U3O8 (Cmcm): theory against experiment

Volume: calculated: r2SCAN 15.38 Å³/atom; PBEsol 15 Å³/atom; rVV10+U 16.06 Å³/atom; MACE-MPA-0 (machine-learned potential) 15.58 Å³/atom; r2SCAN+rVV10 15.24 Å³/atom; r2SCAN+U 15.45 Å³/atom | measured: 15.27 Å³/atom (diffraction)
Density: calculated: r2SCAN+rVV10 8.34 g/cm³; r2SCAN+U 8.23 g/cm³; PBEsol 8.473 g/cm³ | measured: 8.324 g/cm³ (β, powder, from unit cell); 8.32 g/cm³ (β); 8.38 g/cm³ (β, orthorhombic)